Task: estimate the r2SCAN meta-GGA result for SrTaO2N [No. 9].
Answer: mean Bader charge (Sr) 1.60 e, mean Bader charge (Ta) 2.82 e, mean Bader charge (O) -1.38 e and mean Bader charge (N) -1.66 e

Task: estimate the r2SCAN meta-GGA result for Ni5Pd4 [No. 139].
Answer: density 10.5 g/cm³

Task: estimate the r2SCAN meta-GGA result for YPd4In3 [No. 123].
Answer: permittivity at 633 nm (ε1) -2.3 and permittivity at 633 nm (ε2) 9.3

Task: estimate the r2SCAN+rVV10 result for La2Pd2In [No. 127].
Answer: energy of formation -0.89 eV/atom

Q: What does PBEsol+U give for BaZrO3 [Pm-3m] (on the lattice of BaNpO3)?
A: The Poisson's ratio (Hill average) is 0.165, the longitudinal speed of sound in a polycrystal is 5.432 km/s, the transverse speed of sound in a polycrystal is 3.440 km/s and the elastic Debye temperature is 436.9 K.
Experiment gives unstrained BaZrO3 (Pm-3m) a Poisson's ratio of 0.237 (polycrystal, 96% dense, 298 K) and a Debye temperature of 544 K (from elastic constants, ultrasonic pulse echo).

Task: estimate the r2SCANh, of the electrons alone, at long wavelengths result for BiTaO4 [No. 52].
Answer: birefringence 0.054 and refractive index 2.247

Task: estimate the DFT (PBEsol) result for TaPd2 [Cmcm].
Answer: density of states within about 0.4 eV of the Fermi level 0.574 states/eV per atom

Task: estimate the r2SCAN meta-GGA result for MgTi2O5 [Cmcm].
Answer: mean electron mass 1.50 m_e

Q: What does r2SCAN meta-GGA give for CuScF5 [No. 15]?
A: The electron density of states mass is 31 m_e, the effective density of conduction states at 300 K is 4.3e+21 per cm³, the distance to the next conduction band of its spin is 3.36 eV, the hole mass is 7.1 m_e, the hole density of states mass is 15 m_e and the effective density of valence states at 300 K is 1.5e+21 per cm³.

Q: What does r2SCAN with HSE06 band edges give for Li on Zn's site in Zn2TiO4 [P4322] (site 4a at 0 0.24 0) (remark: further charges may be stable)?
A: The transition level above valence band (0/-1) is 0.70 eV and the transition level below conduction band (0/-1) is 3.46 eV.

Task: estimate the r2SCAN+rVV10 result for Ag(001) on a polar orthorhombic hafnia-structured HfO2(210) substrate (remark: this method failed a lab check: a work of adhesion's change between two substrates).
Answer: work of separation 0.92 J/m², work of adhesion (at most twice the metal's surface energy) 0.92 J/m² and contact angle 107 degrees

Q: What does GAM give for ZrPt2Si2 [No. 69] (remark: doubtful: the cells may differ in a second way, such as a distortion that only some of them made, so their differences needn't come from the stated change)?
A: The density of states within about 0.4 eV of the Fermi level is 0.509 states/eV per atom.